Simulation summary

Crystal  Space group  Case  Functional  Cell volume per atom [Å^3/atom]  expt.
Ga1 Hf2 N1  P63/mmc  uniaxial [1-100] strain of +1%  DFT (PBEsol)  15  -
Co1 Ni1 O6 Te1  P42nm  -  r2SCAN+U  10  -
WTiC2  P-6  -  r2SCAN meta-GGA  11  -
Au1 Nb2 Pt1  I4/mmm  -  DFT-LDA  16  -
WPt  Pmma  -  DFT (PBEsol)  15  -
As1 Ti6  P-31m  -  MS0  19  -
Al3 Co1 Cu2 Hf1 Li1 Sc1  Pm  -  DFT (PBEsol)  15  -
WC-type MoN  P-6m2  -  revTPSS  10  MoN (P63mc): volume = 10.01 Å³/atom (diffraction)